First-principles data

Q: What does r2SCAN meta-GGA give for Cu2V6O15 [P-1]?
A: The volume is 12 A^3/atom.

Task: estimate the r2SCAN meta-GGA result for La$_2$Ni$_2$Zn [C2/c].
Answer: volume 20 A^3/atom

Q: What does vdW-DF2 give for Ag$_2$Au$_2$Nb [Cm]?
A: The volume is 20 A^3/atom.

Q: What does DFT (PBEsol) give for β-niobium monohydride?
A: The volume is 10 A^3/atom.

Task: estimate the r2SCAN meta-GGA result for Al$_2$CoCuNi [P3m1].
Answer: volume 13 A^3/atom

Task: estimate the r2SCAN meta-GGA result for AlCu$_2$Ta [P6$_3$/mmc].
Answer: volume 14 A^3/atom

Q: What does r2SCAN meta-GGA give for Er$_4$Ge$_6$Rh$_7$ [Im$\bar{3}$m]?
A: The volume is 17 A^3/atom.

Q: What does r2SCAN meta-GGA give for BaBiLi [P6$_3$/mmc]?
A: The volume is 34 A^3/atom.

Q: What does MACE-MPA-0 (machine-learned potential) give for BiSb$_3$Se$_6$ [P2$_1$/m]?
A: The volume is 31 A^3/atom.

Task: estimate the PET-OMat-S (machine-learned potential) result for Ag6CdAl [P4/mmm].
Answer: volume 18 A^3/atom

Task: estimate the MACE-MPA-0 (machine-learned potential) result for Ni4CdSb [C2/m].
Answer: volume 14 A^3/atom

Task: estimate the r²SCAN+rVV10 result for I$_2$La$_2$Pd [R$\bar{3}$m].
Answer: volume 35 A^3/atom

Q: What does r2SCAN meta-GGA give for NaCaAuHgAs2 [P21/m]?
A: The volume is 23 A^3/atom.

Task: estimate the SOGGA11 result for Na3BrF2 [P-3m1].
Answer: volume 20 A^3/atom

Q: What does r2SCAN meta-GGA give for GeHg$_2$O$_4$ [Fddd]?
A: The volume is 15 A^3/atom.
In experiments on it, the volume is 14.35 Å³/atom (diffraction).

Task: estimate the MACE-MPA-0 (machine-learned potential) result for AlB$_2$N$_2$P [P3m1] (under 4 GPa).
Answer: volume 9 A^3/atom

Q: What does optB86b-vdW give for BaSn2S5 [Pccn]?
A: The volume is 25 A^3/atom.
Measurements on it find a volume of 25.21 Å³/atom (293 K, diffraction).

Q: What does MS-B86bl give for InMg$_2$N$_4$P [Pmn2$_1$]?
A: The volume is 12 A^3/atom.

Q: What does HSE06 hybrid DFT give for Ca4Sn2Te3Se3 [C2/m]?
A: The volume is 30 A^3/atom.

Q: What does DFT (PBEsol) give for YLaAgCu [F-43m]?
A: The volume is 23 A^3/atom.

Task: estimate the SevenNet-0 (machine-learned potential) result for Ga$_2$Sc [P6/mmm].
Answer: volume 18 A^3/atom
Experimentally, Ga2Sc (Imma) has a volume of 18.06 Å³/atom (diffraction).

Task: estimate the HSE06 hybrid DFT result for CdMgTe$_2$ [Amm2] (under uniaxial strain of +2% in the [010] direction).
Answer: volume 36 A^3/atom

Q: What does r2SCAN meta-GGA give for Mg$_4$Rh$_3$Zn [I4/mmm]?
A: The volume is 15 A^3/atom.

Task: estimate the r2SCAN meta-GGA result for NbSnV [I4mm].
Answer: volume 18 A^3/atom

Task: estimate the DFT (PBEsol) result for Au$_4$Pt [I4/m] ((100) in-plane biaxial strain of +1.5%).
Answer: volume 17 A^3/atom

Task: estimate the r2SCAN meta-GGA result for PdPuS$_3$Tl [Cmcm].
Answer: volume 23 A^3/atom

Q: What does HSE06 hybrid DFT give for Co$_5$Ge$_4$HfPd [Amm2]?
A: The volume is 13 A^3/atom.

Task: estimate the r2SCAN meta-GGA result for Ba$_2$H$_2$Se [I4/mmm] (under uniaxial strain of +1.6% in the [100] direction).
Answer: volume 25 A^3/atom

Task: estimate the r2SCAN meta-GGA result for PdRh$_8$Y$_3$ [R3m].
Answer: volume 17 A^3/atom

Q: What does r2SCAN meta-GGA give for KSr2NSe [P4/mmm]?
A: The volume is 27 A^3/atom.

Task: estimate the r²SCAN+SOC result for CScSnZr [P$\bar{3}$m1].
Answer: volume 18 A^3/atom

Task: estimate the r²SCAN+rVV10 result for AsHgPSr$_2$ [Cmc2$_1$].
Answer: volume 27 A^3/atom